Computed values

At the r2SCAN meta-GGA level, orthorhombic Cu₃In (space group Pmmn) shows an electronic density of states at the Fermi level N(EF) of 0.30 per eV per atom.
At the r2SCAN+U level, CrPO4 (space group Pnma) shows a hull distance of 28 meV per atom and a density ρ of 3.80 g/cm3.
At the r2SCAN+rVV10 level, hexagonal WN (10-12)/cubic ZnSe (100) (remark: this method failed a lab check: work of separation) shows a work of separation (WoS) of 2.55 J/m^2.
At the r2SCAN+rVV10 level, monoclinic B₄C (010)/hexagonal BaAgSb (10-12) shows a work of separation (WoS) of 1.74 J/m^2, a shortest distance across the interface of 2.21 Å and an interface dipole of 0.99 eV.
According to r2SCAN meta-GGA, tetragonal Cu₂GeMgSe₄ (space group I-4) has a r2SCAN high-frequency relative permittivity of 9.95.
At the r2SCAN meta-GGA level, tetragonal Fe₃Ni (space group P4/mmm) shows a L* (CIELAB colour) of 78, a CIELAB a* (+ red, − green) of 2, a yellowness (b*) of -3 and a C*ab of 3.
According to r2SCAN+rVV10, FeIn2TeSe3 (space group P1) (at 600 K) has a median mean free path of heat carriers of 26 nm, a median speed of heat-carrying phonons of 1.8 km s⁻¹ and a median lifetime of heat-carrying phonons of 14 ps.
According to r2SCAN meta-GGA, monoclinic LaN₃Ta (40-1) (space group C2/m) has a surface energy of 1.2 J/m^2.
At the DFT (PBEsol) level, Heusler HfPd2Sn (space group Fm-3m) shows a density of states within about 0.2 eV of the Fermi energy of 0.401 states/eV per atom and an average electron speed at the Fermi level of 5.239 10⁵ m/s.
According to r2SCAN meta-GGA, monoclinic Ag₂O₅S (space group C2/m) has a C11 of 81.6 GPa, a C12 of 46.9 GPa, a C13 of 71.9 GPa, a C22 of 109 GPa, a C23 of 53.7 GPa and a C33 of 82.6 GPa.
According to r2SCAN meta-GGA, cubic perovskite lanthanum orthoferrite has a volume per atom of 12 Å3/atom. In the lab, LaFeO3 (Pnma) shows a volume of 12.10 Å³/atom (50 K, diffraction).
At the r2SCAN meta-GGA level, monoclinic Dy₂O₁₂Pb₃SrTa₂ (space group P2₁) (temperature: 300) shows a r2SCAN Boltzmann-transport lattice thermal conductivity κl along the best-conducting direction at room temperature of 1.39 W m⁻¹ K⁻¹, an isotopically pure average lattice thermal conductivity at room temperature (r2SCAN, BTE) of 1.27 W m⁻¹ K⁻¹, a four-phonon contribution to the total scattering rate of heat-carrying phonons at room temperature (BTE, r2SCAN) of 13.7 %, a Λ at κ_cum/κL = 0.5 (r2SCAN phonon BTE, 300 K) of 24.9 nm, an a-axis lattice thermal conductivity at room temperature (r2SCAN, phonon BTE) of 1.32 W m⁻¹ K⁻¹ and a lattice thermal conductivity along the b axis at room temperature (BTE, r2SCAN) of 1.19 W m⁻¹ K⁻¹.
At the r2SCAN+U+rVV10 level, triclinic F₄MoN₂ (space group P-1) shows a formation enthalpy of -1.8 eV/atom.
At the r2SCAN meta-GGA level, trigonal ordered Mg₀.₁₂₅Zn₀.₈₇₅O (space group P3m1) shows a r2SCAN Boltzmann-transport lattice thermal conductivity κl along the best-conducting direction at room temperature of 32.36 W m⁻¹ K⁻¹.
At the r2SCAN+U+rVV10 level, Rb2LiCrCl6 (space group P-3m1) shows a number of electrons in occupied 4p states per Rb atom of 6.0, a mean energy of the filled rubidium 4p states measured from the valence band edge of -8.63 eV, a number of electrons in occupied 3d states per Cr atom of 4.5, a mean energy of the filled chromium 3d states measured from the valence band edge of -1.82 eV, a number of electrons in occupied 3p states per Cl atom of 5.6 and a mean energy of the filled chlorine 3p states measured from the valence band edge of -1.51 eV.
At the r2SCAN+SOC level, holes in the valence band of rhombohedral BaGa₂O₇Sb₂ (space group R32) shows a maximum S²σ/τ at room temperature of 13 ×10¹⁰ W/(m K² s), a maximum S²σ/τ at 600 K of 23 ×10¹⁰ W/(m K² s) and a maximum S²σ/τ at 900 K of 25 ×10¹⁰ W/(m K² s).